DFT results

DFT-HSE06 run on ReSSe (F-43m, no. 216) finished: computed least direct gap = 1.67 eV [expt.: ReSSe (alloy, P-1): optical gap = 1.39 eV (exciton peak in optical absorption)]
DFT-HSE06 run on FeO3Sr2 (Immm, no. 71) finished: computed least direct gap = 2.71 eV